DFT results

r²SCAN run on NiAs₂O₆ (space group P3̄1m) finished: bulk elastic modulus = 177 GPa
PET-OMAD-S (machine-learned potential) run on FeSi-type ruthenium monosilicide finished: bulk elastic modulus = 203 GPa
r²SCAN run on Y₂AlGe₂ (space group Immm) finished: bulk elastic modulus = 85 GPa
GGA-PBEsol run on Ta₂NbN₃ (space group P6̄) finished: bulk elastic modulus = 318 GPa
PET-OMAD-S (machine-learned potential) run on VFeSb (space group F-43m) finished: bulk elastic modulus = 159 GPa
r²SCAN run on HoThAsS (space group P4/mmm) finished: bulk elastic modulus = 104 GPa
GGA-PBEsol run on ordered Hg₀.₅Zn₀.₅Se₀.₅Te₀.₂₅S₀.₂₅ (space group P3m1), superlattice with 1/1 periodicity finished: bulk elastic modulus = 54 GPa
r2SCAN+rVV10 run on layered perovskite Rb₂La₂Ti₃O₁₀ finished: bulk elastic modulus = 113 GPa
r²SCAN run on rock-salt YS (space group Fm-3m) finished: bulk elastic modulus = 100 GPa [experiment: bulk modulus 93 GPa (powder, high-pressure energy-dispersive XRD)]
GGA-PBE run on ErPdSn (space group Pnma) finished: bulk elastic modulus = 96 GPa
PET-OMAD-S (machine-learned potential) run on inverse perovskite Sc₃InC finished: bulk elastic modulus = 99 GPa
MACE-MPA-0 (machine-learned potential) run on Nb₆PtAl (space group Pm3̄) finished: bulk elastic modulus = 175 GPa
r²SCAN run on sodium dihydrogen phosphide (space group I4̄) finished: bulk elastic modulus = 8 GPa
r2SCAN+rVV10 run on ZnSi₂O₂N₂ (space group R3̄m) finished: bulk elastic modulus = 115 GPa
PET-OMAD-S (machine-learned potential) run on B1 potassium chloride, at 4 GPa finished: bulk elastic modulus = 37 GPa [experiment: KCl (Fm-3m) at ambient pressure: bulk modulus 17.4 GPa (ultrasonic)]
GGA-PBEsol run on ordered LiBr₀.₂₅Cl₀.₇₅ (space group Pm3̄m) finished: bulk elastic modulus = 33 GPa
PET-OMAD-S (machine-learned potential) run on ordered Hg₀.₅Zn₀.₅Se (space group P3m1) finished: bulk elastic modulus = 55 GPa
GGA-PBEsol run on ordered Sn₀.₂₅Ge₀.₇₅O₂ (space group Immm) finished: bulk elastic modulus = 214 GPa
r2SCAN+rVV10 run on ThTiF₈ (space group P4/nbm) finished: bulk elastic modulus = 59 GPa
GGA-PBEsol run on BaScGeH (space group P6̄m2) finished: bulk elastic modulus = 50 GPa
PET-OMat-S (machine-learned potential) run on InScN2 (space group R3m) finished: bulk elastic modulus = 127 GPa
GGA-PBEsol run on LiAlSi (space group F-43m) finished: bulk elastic modulus = 66 GPa
GGA-PBEsol run on TaVC₂ (space group P6̄m2) finished: bulk elastic modulus = 301 GPa
GGA-PBEsol run on TaMoCO (space group P3m1) finished: bulk elastic modulus = 272 GPa